Simulation summary

compound, symmetry, system, functional, volume [Å³/atom], experimental value
Ga6AuAg2Ni3Pd3, "R3, #146", -, DFT (PBEsol), 15.3, -
Y7Zr8N16 (yttrium zirconium nitride), "R-3m, #166", -, r2SCAN meta-GGA, 13.2, -
scrutinyite-type tin dioxide, -, uniaxial strain ∥ [001]: -1.2%, r2SCAN meta-GGA, 11.9, unstrained SnO2 (P42/mnm): volume = 11.92 Å³/atom (diffraction)
In6WO12 (indium tungsten oxide), "R-3, #148", +0.8% biaxial strain parallel to (10-10), DFT (PBEsol), 12.5, unstrained In6WO12 (R-3): volume = 12.19 Å³/atom (diffraction)